RaCo2P2 in I4/mmm
functional: r²SCAN
DOS at the Fermi level (SOC included): 0.47 per eV per atom

Ti3Pd2Al3 in Immm
functional: r²SCAN
average net Bader charge per Ti atom: 0.97 e
average net Bader charge per Pd atom: -1.39 e
average net Bader charge per Al atom: -0.04 e

CsCrS2O8 in P-3
functional: PBEsol
net spin moment: 0.25 μB per atom
measured: saturation moment per atom = 0.25 μB (powder, 1.8 K, magnetisation against field)

NaTl2InCl6 in P21/c
functional: r2SCAN+rVV10
mean Na Bader volume: 8.7 Å^3
mean Tl Bader volume: 31.1 Å^3
mean In Bader volume: 13.3 Å^3
mean Cl Bader volume: 30.5 Å^3

cadmium sulfide in Pmmn, T/K = 300
functional: r2SCAN+rVV10
median heat-carrier speed in the least thermally conductive direction: 1.1 km s⁻¹
median lifetime of phonons carrying heat along the worst-conducting direction: 26 ps

Na2Ti2Sb2O in I4/mmm
functional: BLYP
cell volume per atom: 21.5 Å^3/atom
measured: volume = 20.40 Å³/atom (diffraction)

Sn5O2(PO4)2 in P-1, (110) surface, ending in O over Sn, from the bulk band edges
functional: r²SCAN
surface electron affinity χ: 2.63 eV

Ba2LuReO6 in Fm-3m
functional: r²SCAN
unscreened free-electron (Drude) plasma energy: 1.71 eV
lowest bulk plasmon energy: 0.92 eV
width of the transparent window on the high-energy side of the plasmon: 0.32 eV
solar absorptivity of the opaque material: 78 %
visible light transmittance of a 10 nm film: 97 %
average interband contribution to Im(ε) in the 800–2500 nm range: 2.4

ScNi2Cu in I4/mmm
functional: r²SCAN
Ni–Cu nearest-neighbor distance: 2.59 angstrom
Sc–Ni nearest-neighbor distance: 2.59 angstrom

CaLa2TiO6 in P21/c, (010) surface plane, terminated by O over O and LaO
functional: r²SCAN
shift of the outer O atoms toward the vacuum, relative to the slab midplane: -0.37 angstrom

Y3Fe2Ga3O12 garnet
functional: r2SCAN+U
distance to the convex hull: 0.0 meV per atom
density: 5.51 g/cc

MgNi4Sn in F-43m
functional: r²SCAN
DOS at the Fermi level (SOC included): 1.00 per eV per atom